DFT results

r2SCAN+rVV10 predicts that Sr$_{3}$SbI$_{3}$ (space group Pm$\bar{3}$m) has a heat of formation of -1.75 eV/atom.
r2SCAN+rVV10 and r2SCAN gives ZnInGaSe3S (space group P1) (remark: signs depend on the cell's orientation) a piezo coefficient d21 of -0.5 pC/N, a piezo coefficient d22 of 0.7 pC/N, a piezo coefficient d23 of 0.1 pC/N, a piezo coefficient d24 of -2.5 pC/N, a piezo coefficient d25 of 4.9 pC/N and a piezo coefficient d26 of -0.1 pC/N.
r²SCAN gives RhMgCa$_{2}$O$_{6}$ (space group C2/m) a T$_{CW}$ of -227 K.
PBEsol predicts that ZnMn4Se2Te3 (space group I-4m2) has a volume of 27.3 Å^3/atom.
r2SCAN+U predicts that CuZrTiO5 (space group P212121) has an average Bader charge of Cu of 1.23 e, an average Bader charge of Zr of 2.70 e, an average Bader charge of Ti of 2.38 e and an average Bader charge of O of -1.26 e.
r2SCAN+rVV10 gives MnPS$_{4}$ (space group C2/m) (at 600 K) a frequency at which the normalised accumulated lattice thermal conductivity for 100 nm crystallites reaches 50% of 108 cm^-1 and a frequency at which the normalised accumulated lattice thermal conductivity for 100 nm crystallites reaches 90% of 239 cm^-1.
PBEsol predicts that EuSb2O4I (space group P4/mmm) has a density of states within about 0.2 eV of the Fermi energy of 0.781 states/eV per atom, a spin polarization around the Fermi energy of 90.39 %, an arithmetic mean of the Voigt and Reuss shear moduli of 41.54 GPa, an isotropic Young's modulus in the Voigt–Reuss–Hill (VRH) scheme of 104.6 GPa, an elastic modulus C$_{11}$ of 162.9 GPa and an elastic modulus C$_{12}$ of 88.01 GPa.
r²SCAN gives BaCaGa (space group C2/m) an optical dielectric constant (real part, 633 nm) of -5.1 and an ε″(633 nm) of 11.
rigid-ion Morse (force field) predicts that Zn$_{2}$SiO$_{4}$-III (space group Pnma) (-0.5% biaxial strain in the (010) plane) has a volume of 12.1 Å^3/atom. Experiment gives unstrained Zn2SiO4 (R-3) a volume of 12.42 Å³/atom (diffraction).
r2SCAN+rVV10 with HSE06 band edges predicts that a substitutional Pd impurity at the W site (Pd$_{W}$) in 2H-WSe$_{2}$ (space group P6$_{3}$/mmc) has an unpaired electron count at charge -1 of 1.
r2SCAN+U gives VFeMg$_{14}$O$_{16}$ (space group Pmmm) (remark: without scattering by spins) a r2SCAN+U phonon thermal conductivity in the a direction at 300 K from Boltzmann transport theory of 21.59 W m⁻¹ K⁻¹, a r2SCAN+U phonon thermal conductivity in the b direction at 300 K from the Boltzmann transport equation of 24.57 W m⁻¹ K⁻¹, a r²SCAN+U Boltzmann transport lattice thermal conductivity κ$_{lat}$ along [001] at 300 K of 20.38 W m⁻¹ K⁻¹, a maximum directional κ$_{L}$ at 300 K from the r2SCAN+U phonon Boltzmann transport equation of 24.57 W m⁻¹ K⁻¹ and a directionally averaged isotopically pure lattice thermal conductivity κ$_{lat}$ at 300 K from the Boltzmann transport equation with r²SCAN+U of 22.80 W m⁻¹ K⁻¹.
r²SCAN predicts that Zn$_{2}$AuPt (space group Pmm2) has an unscreened plasma frequency of 7.89 eV, a v$_{F}$,rms of 11.9 ×10⁵ m/s, a bulk resistivity × electron mean free path of 9.61 ×10⁻¹⁶ Ω m², a minimum plasma frequency of 5.88 eV, a highest plasma frequency ω$_{p}$ in any direction of 8.87 eV and a ρ$_{0λ}$ along the best axis of 7.65 ×10⁻¹⁶ Ω m².
PBEsol gives Ni$_{2}$NbSi$_{2}$ (space group I4/mmm) (on the lattice of ZrNi2Si2) a minimum optical phonon frequency ω$_{min}$ at the Γ point (imaginary modes negative) of 110.3 cm^-1.
r2SCAN+U predicts that MnNaRb$_{2}$F$_{6}$ (space group I4/mmm) (at 300 K) has a frequency at 50% cumulative lattice thermal conductivity of 55 cm^-1 and a frequency at 90% cumulative lattice thermal conductivity of 234 cm^-1.
HSE06 gives Mn$_{2}$CoKBr$_{8}$ (space group P2/m) a theoretical bandgap energy of 0.00 eV.
r2SCAN+rVV10 predicts that Al$_{2}$GaBiSe$_{6}$ (space group C2/c) has a hole mass m$_{h}$ at 21 degrees from [10$\bar{1}$] of 1.3 m0, a hole effective mass along b of 2.5 m0 and a hole mass m$_{h}$ at 17 degrees from [101] of 4.5 m0.